DFT results

## zinc-blende GeSi, Ga incorporated on the Ge sublattice (Ga_{Ge})
a hydrogen-like model (on r2SCAN's band mass) results
remark: a hydrogen-like estimate
depth of the deepest CTL from the closest band edge: 0.03 eV
depth of the impurity acceptor level above the top of the valence band: 0.03 eV

## tetragonal Ba₃SiO₅(101) slab in I4/mcm, terminated by a half-occupied layer of O over O and Ba, from the bulk band edges
DFT-HSE06 results
surface EA: 0.05 eV

## MgZn3Se4 in I-42m
r2SCAN, quasi-harmonic to first order results
αV/3 at 300 K (r2SCAN): 7.4 ×10⁻⁶ K⁻¹
mean αL (r²SCAN, 300–1000 K): 8.0 ×10⁻⁶ K⁻¹
mode-averaged Grüneisen parameter at 300 K calculated with the r²SCAN functional: 0.81
constant-volume thermal pressure coefficient at 300 K from the r2SCAN functional: 1.33 MPa/K

## Ti2MoFe in P4/mmm
DFT-r2SCAN results
antiferromagnetic ordering temperature: 882 K
mean-field estimate of the ordering temperature: 1220 K
asymptotic Curie temperature: 1080 K
fastest spin-wave speed: 30 km s⁻¹

## tetragonal Tl₂ZnSiSe₄ in I4̄2m
DFT-HSE06 results
formation energy per atom: -0.60 eV per atom

## fcc Sr
revTPSS results
V/N: 54.2 Å³ per atom
experiment: volume = 56.32 Å³/atom (diffraction)

## monolayer ZrNCl on NbSe2
r2SCAN+rVV10 with HSE06 band edges results
remark: this method failed a lab check: a barrier's change between two contacts, against spectra
barrier height ΦBn: 1.125 eV
barrier height ΦBp: 1.756 eV

## tetragonal La₂Cu₄AuSi₃ in P4̄m2
DFT-r2SCAN results
D(EF): 0.36 per eV per atom

## amorphous (Nb₂O₅)₀.₅₀₄(Ta₂O₅)₀.₁₇₆(ZrO₂)₀.₃₁₉
DFT-r2SCAN results
remark: a learned potential made the glass
static dielectric constant ε0: 19.8

## tetragonal CsK₂AuO in P4/mmm
r2SCAN+rVV10 results
distance to the convex hull: 74 meV atom⁻¹
cohesive energy Ec: 2.64 eV per atom
ρ_calc: 4.53 g/cm^3
DFT+SOC formation energy: -0.758 eV per atom

## cubic BaAg₄Cu₃F₁₂ in Im3̄
DFT-r2SCAN results
∂Eg/∂p: -50.2 meV/GPa
calculated slope of Eg versus the natural logarithm of volume: 3.47 eV
calculated change in the smallest direct energy gap per unit volumetric strain: 3.55 eV
logarithmic volume derivative of the magnetic moment: 0.02
B: 69.1 GPa

## tetragonal Cr₄WF₁₂ in I4/mmm
DFT-HSE06 results
highest Cr on-site moment magnitude within atom-centered spheres: 3.11 Bohr magnetons
highest W on-site moment magnitude within atom-centered spheres: 1.11 Bohr magnetons

## tetragonal Hf₂Ni₂GaSb in I4̄2d
HSE06 + spin-orbit coupling results
equilibrium electron-hole pair density of the undoped crystal at 300 K: 1.1e+15 cm^-3
equilibrium electron-hole pair density of the undoped crystal at 600 K: 6.2e+17 cm^-3
equilibrium electron-hole pair density of the undoped crystal at 900 K: 7.4e+18 cm^-3

## orthorhombic LiAg₃O₂ in Ibam
DFT-r2SCAN results
remark: without LO-TO splitting
highest Γ-point phonon frequency: 471 1/cm

## trigonal KNaTiF₆ in P312
DFT-r2SCAN results
avg. Bader charge (K): 0.93 e
avg. Bader charge (Na): 0.91 e
avg. Bader charge (Ti): 2.54 e
avg. Bader charge (F): -0.73 e

## WZnAl2 in I-4m2, +2% biaxial strain in the (001) plane
WC+SOC results
D(E) averaged from about 0.2 eV below to about 0.2 eV above EF: 0.135 states/eV per atom

## monoclinic C₁₄H₁₄Cl₂CuN₂O in P2₁
r2SCAN+rVV10 results
electron DOS mass mde: 12 mₑ
conduction band effective density of states Nc at 300 K: 9.8e+20 cm^-3
energy of the next same-spin conduction band above the lowest conduction band: 1.03 eV
hole DOS mass mdh: 15 mₑ
Nv at 300 K: 1.4e+21 cm^-3
energy separation to the next valence band of the same spin: 0.10 eV

## tetragonal Rb₂SeBr₄Cl₂ in I4/mmm
DFT-HSE06 results
calculated energy band gap: 2.44 eV

## triclinic Ni₁₂AlAgCu₂ in P1̄
DFT-r2SCAN results
D(E) averaged from about 0.4 eV below to about 0.4 eV above EF: 0.944 states/eV per atom
electron spin polarization in an energy window around EF: -62.42 %
largest local magnetic moment (spin contribution): 0.694 Bohr magnetons

## tetragonal ZnNiP in P4/nmm
DFT (LDA) results
D(E) averaged from about 0.2 eV below to about 0.2 eV above EF: 0.412 states/eV per atom

## tetragonal AgIn₂PSe₂ in I4̄m2
DD-RSH-CAM with spin-orbit coupling results
calculated energy band gap: 1.04 eV

## HfRh2Ir in P4/mmm
DFT-r2SCAN results
density of states at the Fermi level with spin-orbit coupling: 0.74 per eV per atom
E_coh (SOC): 6.54 eV per atom

## Fe5Ir in Cmmm
DFT-r2SCAN results
shear modulus G: 82 GPa

## marcasite-type RuTe₂ in Pnnm
r2SCAN+rVV10 results
formation energy per atom: -0.41 eV per atom
experiment: RuTe2 (Pa-3): formation enthalpy = -121.1 kJ/mol (powder, 298.15 K, Knudsen effusion mass spectrometry at 860-1030 K)